First-principles data

[DFT (r2SCAN)] ZrGexSi1−xO4 (x = 0.25) (space group I41/a), randomly substituted solid solution: V/N = 10.0 A^3/atom
[DFT (r2SCAN)] RuPtP (space group F-43m), +0.5% biaxial strain in the (110) plane: V/N = 14.5 A^3/atom
[DFT (PBEsol)] TiCu (space group Pmma): V/N = 13.7 A^3/atom; vs measured: TiCu (P4/mmm): volume 14.08 Å³/atom (diffraction)
[DFT (r2SCAN)] TiVMoIr (space group F-43m): V/N = 14.4 A^3/atom
[r²SCAN+U] InRhTiO5 (space group P-1): V/N = 11.4 A^3/atom
[r²SCAN+rVV10] LiHgBr3 (space group Cmc21): V/N = 27.3 A^3/atom
[SevenNet-0 (machine-learned potential)] HoTiGe (space group P4/nmm): V/N = 20.9 A^3/atom; vs measured: volume 20.30 Å³/atom (diffraction)
[DFT (PBEsol)] Ca2Cu (space group Pnma): V/N = 29.2 A^3/atom
[DFT (r2SCAN)] Ba4AuIn (space group C2/c): V/N = 45.5 A^3/atom
[r²SCAN+rVV10] NaAsI4 (space group C2/c): V/N = 36.9 A^3/atom
[DFT-LDA] CoNi3 (space group P-6m2), +1.5% biaxial strain in the (0001) plane: V/N = 10.2 A^3/atom
[DFT (r2SCAN)] NiIn2 (space group I4/mcm): V/N = 18.5 A^3/atom